## Sr2OsH6 (#225), evaluated at temperature T = 300 K
DFT-r2SCAN results
phonon frequency below which 50% of the heat is carried for a grain size of 100 nm: 84 1/cm
phonon frequency below which 90% of the heat is carried for a grain size of 100 nm: 132 1/cm

## SrCaZnSbP (#36)
r2SCAN+rVV10 results
DOS effective mass md* of the conduction band: 1.0 m0
NC (300 K): 2.6e+19 cm⁻³
energy of the next conduction band above the lowest one: 0.74 eV
mh: 0.24 m0
valence-band density-of-states effective mass: 0.32 m0
effective density of states at the valence band edge at 300 K: 4.6e+18 cm⁻³

## C12H36I4O6S6Zn (#148)
r2SCAN+rVV10 shifted to the HSE06 gap results
refractive index at 589 nm (E ⊥ c): 1.77
refractive index n in the crystallographic c direction at λ = 589 nm: 3.66

## CuInHfSe3 (#11)
DFT-r2SCAN results
effective hole mass parallel to b: 0.79 m0
hole eff. mass (20° from ab-plane normal): 1.4 m0
hole effective mass mh* at 20° from [100]: 5.5 m0

## CdAl4Sb4Se (#160), -2.4% [11-20] uniaxial strain
PET-MAD-S 1.6+D3(BJ) (machine-learned potential) results
E_strain: 3.450 meV per atom
applied uniaxial stress (σ > 0 for tension): -1.621 GPa

## TlBa6Te2I3 (#12)
r2SCAN+rVV10 results
DOS(EF): 0.36 per eV per atom

## Mg2Ni3Sn (#166)
DFT-r2SCAN results
remark: metallic, and in good metals electrons carry most of the heat
K/G: 1.96
speed of longitudinal sound waves: 5.56 km s⁻¹
transverse sound velocity: 3.06 km s⁻¹
average elastic wave velocity vm: 3.41 km s⁻¹
Debye temp.: 412 K
minimum lattice thermal conductivity: 1.1 W/(m·K)

## Rb3ScAs2 (#72)
r2SCAN+rVV10 results
bulk modulus: 19 GPa

## Pd6GaSn (#123)
DFT-r2SCAN results
shortest Pd–Ga bond length: 2.74 Å
nearest-neighbour Pd–Pd distance: 2.74 Å
shortest Pd–Sn bond length: 2.80 Å

## Cs2KVBr6 (#225), NSP calculation
DFT-PBEsol results
remark: doubtful: the average over energy may be far from the value at the Fermi level itself, and can even change the other way
N(E) within ~0.4 eV of EF: 0.820 states/eV per atom

## LiNbO3-type ZnTiO3 (R3c), interstitial H
DFT-HSE06 results
charge-state transition level (0/+) referenced to the VBM: 3.70 eV
charge-state transition level (0/+) under the CBM: 0.87 eV
charge-state transition level (-/0) referenced to the VBM: 4.36 eV
charge-state transition level (-/0) under the CBM: 0.21 eV

## ScTi5N3 (#12)
DFT-r2SCAN results
formation energy from the elements: -1.4 eV/atom

## GaAsO3 (#54)
DFT-r2SCAN results
remark: has imaginary modes; without LO-TO splitting
maximum zone-center phonon frequency (no LO-TO splitting): 848 1/cm

## La2WN4 (#70), evaluated at temperature T = 300 K
DFT-r2SCAN results
median mean free path Λ of thermal energy carriers: 39 nm
median heat-carrier speed: 2.5 km s⁻¹
τ_median of heat-conducting phonons: 14 ps

## K3SmAs2S8 (#15)
PBE0 results
remark: 4f levels left out
computed Eg: 3.6 eV
experiment: band gap = 2.2 eV (UV/vis/NIR spectroscopy)

## ZrMnZn4 (#216)
DFT-r2SCAN results
remark: the magnetic order is undecided
magnetic moment: 0.2 μ_B/atom

## V9Cu (Cmmm)
DFT-r2SCAN results
bulk modulus: 189 GPa

## Sr2Pt4CuSb3 (P-4m2)
DFT-r2SCAN results
resistivity × MFP, worst axis: 34.1 ×10⁻¹⁶ Ω m²

## Zn15GeSe16 (#217)
DFT-HSE06 results
V/N: 24 A^3/atom

## ZrIr6Si4 (P-6m2)
DFT-r2SCAN results
V/N: 14 A^3/atom

## half-Heusler yttrium palladium bismuthide (#216), Sb on the Bi site, under the most favorable growth conditions for the defect
r2SCAN with HSE06 band edges results
defect formation energy E^f for a mid-gap Fermi level: -0.05 eV

## BaYCuTeSe2 (#63)
r2SCAN+SOC results
remark: The undoped crystal's own electrons and holes change the coefficient by 10 μV/K or more up to 10¹⁸ per cm³ at 900 K, and the second set's often at heavier doping and lower temperature too. Those values hang on the gap, and on giving electrons and holes the same relaxation time. r2SCAN usually makes a gap too narrow. HSE06 gives these bands a gap of 1.32 eV
thermoelectric power of the undoped crystal at 600 K: -13 uV/K
thermoelectric power of the undoped crystal at 900 K: -59 uV/K

## P-3m1 Sb2Te(0001) on R-3c Al2O3(0001)
r2SCAN+rVV10 results
shortest film–substrate distance: 2.84 Å
interface dipole (ID): -0.02 eV

## KF (P63/mmc), (10-11) surface
DFT-r2SCAN results
γ_surf: 0.4 J m-2

## Sc5HfRh6 (#65)
DFT-r2SCAN results
V/N: 17 A^3/atom

## CuIn2AsTe2(001) surface (#119), a half layer of Cu termination above Te
r2SCAN+rVV10 results
γ_surf: 0.4 J m-2

## Mg2Rh2Ge (C2/m)
DFT-r2SCAN results
unit-cell parameter a: 8.746 Å
b-axis length: 5.614 Å
lattice constant c: 3.794 Å
volumetric mass density: 6.465 g/cm³
average nearest-neighbour interatomic distance: 2.551 Å
mean Mg–neighbor distance (6 nearest neighbors): 2.800 Å

## scandium sesquiselenide (#70)
r2SCAN+SOC results
remark: The undoped crystal's own electrons and holes change the coefficient by 10 μV/K or more up to 10¹⁸ per cm³ at 900 K, and the second set's often at heavier doping and lower temperature too. Those values hang on the gap, and on giving electrons and holes the same relaxation time. r2SCAN usually makes a gap too narrow. HSE06 gives these bands a gap of 1.30 eV
S (undoped, τ ∝ 1/DOS, 600 K): 289 uV/K
S (undoped, τ ∝ 1/DOS, 900 K): 183 uV/K

## Y4RuGa (C2/c)
DFT-r2SCAN results
volumetric mass density: 5.50 g/cm³

## Y7Au2Se2 (#44)
DFT-r2SCAN results
N(EF) with SOC: 0.58 per eV per atom

## La2MgIr2 (P4/mbm)
DFT-r2SCAN results
average Bader volume per La atom: 21.3 Å3
average Bader volume per Mg atom: 11.9 Å3
average Bader volume per Ir atom: 31.8 Å3

## polar orthorhombic hafnium dioxide (#29), interstitial Ag
DD-RSH-CAM results
remark: further charges may be stable
charge-state transition level (2+/3+) referenced to the VBM: 1.20 eV
charge-state transition level (2+/3+) under the CBM: 5.99 eV
charge-state transition level (+/2+) referenced to the VBM: 1.87 eV
charge-state transition level (+/2+) under the CBM: 5.31 eV
charge-state transition level (-/+) referenced to the VBM: 5.20 eV
charge-state transition level (-/+) under the CBM: 1.98 eV